{"compound": "Sn2Cd3Se3Te2", "space_group": "R-3m", "method": "r²SCAN", "volume [Å³/atom]": 27}
{"compound": "SrPt2Zn2", "space_group": "I4/mmm", "method": "r²SCAN", "plasma frequency [eV]": 3.83, "rms Fermi velocity [×10⁵ m/s]": 5.62, "resistivity times mean free path [×10⁻¹⁶ Ω m²]": 23.3, "lowest plasma frequency [eV]": 3.73, "highest plasma frequency [eV]": 3.88, "resistivity times mean free path along best axis [×10⁻¹⁶ Ω m²]": 20.5}
{"compound": "Hf2Ti3Ni2", "space_group": "C2/m", "method": "r²SCAN", "bulk modulus [GPa]": 136}
{"compound": "Ba2Pd3AuIn4", "space_group": "P-4m2", "method": "r²SCAN", "electrons per atom (filled shells, In 5s)": 1.4, "band centre from the Fermi level (filled shells, In 5s) [eV]": -5.46, "electrons per atom (filled shells, In 5p)": 2.2, "band centre from the Fermi level (filled shells, In 5p) [eV]": -2.45}
{"compound": "Sc6SbO12", "space_group": "R-3", "method": "r2SCAN, harmonic", "top of the phonon spectrum by r2SCAN [cm⁻¹]": 731, "lowest phonon among the waves that double the cell (negative if imaginary) by r2SCAN [cm⁻¹]": 48, "ratio of the lowest phonon gap's upper edge to its lower (1 if there is no gap) by r2SCAN": 1.03, "harmonic heat capacity per volume at 298 K by r2SCAN [MJ/(m³·K)]": 2.82}
{"compound": "magnesium sulfide", "space_group": "F-43m", "system": "temperature: 300", "method": "Boltzmann equation in r2SCAN", "mean lattice thermal conductivity at 300 K by the Boltzmann equation in r2SCAN [W/(m K)]": 43.22, "lattice thermal conductivity in r2SCAN at 300 K in the worst direction [W/(m K)]": 43.2, "ratio of the best direction's lattice thermal conductivity to the worst's at 300 K by the Boltzmann equation in r2SCAN": 1.00, "mean width of the phonons, as a share of their frequency, at 300 K by the Boltzmann equation in r2SCAN [%]": 0.63, "share of the lattice thermal conductivity that is tunnelling between modes at 300 K by the Boltzmann equation in r2SCAN [%]": 0.41}
{"compound": "Ba2PdCu3Sn4", "space_group": "P-4m2", "method": "r²SCAN", "electrons per atom (filled shells, Sn 5s)": 1.6, "band centre from the Fermi level (filled shells, Sn 5s) [eV]": -7.22, "electrons per atom (filled shells, Sn 5p)": 3.2, "band centre from the Fermi level (filled shells, Sn 5p) [eV]": -2.43}
{"compound": "triclinic In4Sn3O12(01-1) with a trigonal SrMg2N2(0001) overlayer", "method": "r2SCAN+rVV10", "work of separation [J/m²]": 2.14, "shortest distance across [Å]": 1.89, "interface dipole [eV]": -1.87}
{"compound": "V2I3Br", "space_group": "C2/m", "method": "r2SCAN+U+rVV10", "elastic constant (C11) [GPa]": 24.0, "elastic constant (C12) [GPa]": 10.8, "elastic constant (C13) [GPa]": 16.2, "elastic constant (C22) [GPa]": 62.1, "elastic constant (C23) [GPa]": 10.3, "elastic constant (C33) [GPa]": 32.1}
{"compound": "BaMg2AlSb3", "space_group": "C2/m", "method": "r2SCAN+rVV10", "formation energy [eV/atom]": -0.7}
{"compound": "B1 cesium hydride", "observed": "formation enthalpy -0.281 eV per atom (at 298 K, from a table of recommended values)", "method": "BEEF-vdW, with its ensemble's spread", "formation energy [eV/atom]": -0.2}
{"compound": "Ca2Al5F19", "space_group": "P-1", "system": "non-spin-polarized", "method": "r²SCAN", "formation energy [eV/atom]": -3.9}
{"compound": "Co2MnSn", "space_group": "Fm-3m", "observed": "Co2MnSn (Fm-3m): saturation magnetisation 0.993 T (298 K, effective magnetisation, includes small anisotropy contribution; 100 nm film, ferromagnetic resonance)", "method": "r²SCAN", "magnetisation [T]": 1.15, "spin polarisation at Fermi level [%]": 29}
{"compound": "Y2FePdC", "space_group": "P4/mmm", "method": "r²SCAN", "field gradient Vzz (Y) [×10²¹ V/m²]": -17.3, "field gradient's asymmetry (Y)": 0.07, "field gradient Vzz (Fe) [×10²¹ V/m²]": -13.9, "field gradient's asymmetry (Fe)": 0.00, "field gradient Vzz (Pd) [×10²¹ V/m²]": 4.27, "field gradient's asymmetry (Pd)": 0.00}
{"compound": "Mo2Ag3Co3", "space_group": "Amm2", "system": "-3% uniaxial strain along [010]", "method": "PET-OMat-S (machine-learned potential)", "volume [Å³/atom]": 15}
{"compound": "TaNb6Sb", "space_group": "Amm2", "method": "r²SCAN", "quadrupole coupling size (Sb) [MHz]": 89.0, "highest NQR line (Sb) [MHz]": 26.3}
{"compound": "Y2Ga3Ge2", "space_group": "C2/m", "method": "r²SCAN", "elastic constant (C11) [GPa]": 162, "elastic constant (C12) [GPa]": 45.1, "elastic constant (C13) [GPa]": 34.1, "elastic constant (C22) [GPa]": 131, "elastic constant (C23) [GPa]": 59.0, "elastic constant (C33) [GPa]": 127}
{"compound": "MgZnTe2", "space_group": "P-4m2", "system": "Al_Mg", "method": "r2SCAN+rVV10 with HSE06 band edges", "remark": "further charges may be stable", "transition level above valence band (+1/-1) [eV]": 2.47, "transition level below conduction band (+1/-1) [eV]": 0.08}
{"compound": "CaSbO2Br", "space_group": "P2_1/m", "method": "r²SCAN", "energy above hull [meV/atom]": 0.0, "cohesive energy [eV/atom]": 4.49, "density [g/cm³]": 4.48, "formation energy with spin-orbit coupling [eV/atom]": -2.152}
{"compound": "MgIn2SnAs4", "space_group": "I-4", "method": "r2SCAN+rVV10", "formation energy [eV/atom]": -0.4}
{"compound": "O0.4545Hf0.1818Si0.1818N0.1818 glass", "system": "F_N, average over sites", "method": "HSE", "remark": "this method missed its lab check in oxides; a learned potential made the glass; only 3 of 6 sites gave a value", "vertical level above valence band (charge +1 to +2) [eV]": 0.88, "vertical level below conduction band (charge +1 to +2) [eV]": 3.49, "vertical level above valence band (charge -1 to 0) [eV]": 2.88, "vertical level below conduction band (charge -1 to 0) [eV]": 1.49}
{"compound": "Ba2In2Bi2Sb", "space_group": "C2/m", "method": "r2SCAN+rVV10", "band centre from the Fermi level (filled shells, Sb 5p) [eV]": -1.83}
{"compound": "Chevrel-phase BaMo6S8", "system": "copper dissolved at low concentration", "method": "r²SCAN", "remark": "it replaces Ba", "heat of solution at saturation [eV]": 1.45, "change of volume [Å³ per solute atom]": -4.7}
{"compound": "Ti2SiC", "space_group": "R3m", "method": "HSE12s", "lowest optical phonon at the zone centre (negative if imaginary) [cm⁻¹]": 196.4}